First-principles data

Crystal & Symmetry & Functional & Formation energy [eV/atom] & measured \\
\hline
trigonal cesium thorium chloride (Cs$_{2}$ThCl$_{6}$) & P$\bar{3}$m1, #164 & r2SCAN+rVV10 & -2.56 & formation enthalpy = -2128 kJ/mol (298 K, solution calorimetry in hydrochloric acid) \\
orthorhombic FeAl intermetallic & Cmmm, #65 & r²SCAN & -0.23 & FeAl (B2, Pm-3m): formation enthalpy = -50 kJ/mol \\